Computed values

cubic nickel silver nitride Ni3AgN in Pm-3m, +3% biaxial strain parallel to (001), zero out-of-plane strain
functional: PBEsol+DMFT
maximum dynamically screened moment of a d shell in the paramagnetic state: 0.366 μB
largest instantaneous d-electron local moment: 1.070 μB
quasiparticle mass enhancement: 2.096

GeSi5N8 in F-43m, at 6 GPa
functional: r2SCAN
lowest zone-centre optic mode frequency (negative when imaginary): 302.6 cm-1
lattice thermal conductivity (κ_xx + κ_yy + κ_zz)/3 at 300 K: 96.85 W/m·K
direction-averaged lattice contribution to the thermal conductivity at 300 K with every element isotopically pure: 104.1 W/m·K

SnPb6Si in Amm2
functional: PET-OMAD-S (machine-learned potential)
remark: without LO-TO splitting
highest-frequency Γ mode without LO–TO splitting: 141 cm-1

orthorhombic iron germanide Fe15Ge in Cmmm
functional: r2SCAN
Fe 3d orbital occupancy per atom: 6.8
occupied Fe 3d band centre relative to E_F: -2.36 eV
Ge 4s orbital occupancy per atom: 1.5
occupied Ge 4s band centre relative to E_F: -9.92 eV
Ge 4p orbital occupancy per atom: 3.4
occupied Ge 4p band centre relative to E_F: -4.56 eV

tetragonal Mg-Ir-Au compound Mg3IrAu2 in P4/mmm
functional: PET-OMAD-S (machine-learned potential)
lowest zone-centre optic mode frequency (negative when imaginary): 61.10 cm-1

cubic cadmium lead telluride Cd3PbTe4 in Pm-3m, cell parameters taken from Hg3PbTe4
functional: r2SCAN
DOS near E_F (about ±0.2 eV): 0.223 states/eV per atom

orthorhombic Ni-Ir compound Ni5Ir in Cmmm
functional: r2SCAN
average net Bader charge per Ni atom: 0.11 e
average net Bader charge per Ir atom: -0.53 e

A15 V3Si in Pm-3n, (100) surface
functional: r2SCAN
electron work function: 3.76 eV
lab value: V3Si (A15 (beta-tungsten structure), Pm-3n): work function 4.4 eV ((001) face, previous measurement quoted)

triclinic barium indium silicide Ba4InSi in P-1
functional: r2SCAN
μ_0M: 0.001 T
spin polarisation P(E_F): 85 %

orthorhombic barium palladium silicide BaPdSi2 in Pmmn
functional: r2SCAN
electrical resistivity due to phonon scattering at 300 K in the direction of highest conductivity (r²SCAN plus any spin-orbit coupling correction): 17.68 μΩ cm

monoclinic Rb2NpI4Cl2 in C2/m
functional: HSE06
theoretical minimum direct band gap: 2.33 eV

matlockite-type PrOCl
functional: r2SCAN
highest polar longitudinal optical phonon frequency: 545 cm-1

rhombohedral thulium tantalum carbide Tm6Ta5C11 in R-3m
functional: r2SCAN
formation enthalpy: -0.68 eV/atom

hexagonal CaRh3GeSi in P-6m2
functional: r2SCAN
average net Bader charge per Ca atom: 1.46 e
average net Bader charge per Rh atom: -0.77 e
average net Bader charge per Ge atom: 0.21 e
average net Bader charge per Si atom: 0.65 e

rhombohedral barium yttrium tungsten oxide Ba2YWO6 in R-3m
functional: r2SCAN+U shifted to the HSE06 gap
n_o(589 nm): 2.02
index of refraction for c-polarized light (589 nm): 2.04

tetragonal Ca-Rh-Tl-Pb compound CaRh2TlPb in I4mm, P = 5 GPa
functional: r2SCAN
lowest zone-centre optic mode frequency (negative when imaginary): 45.47 cm-1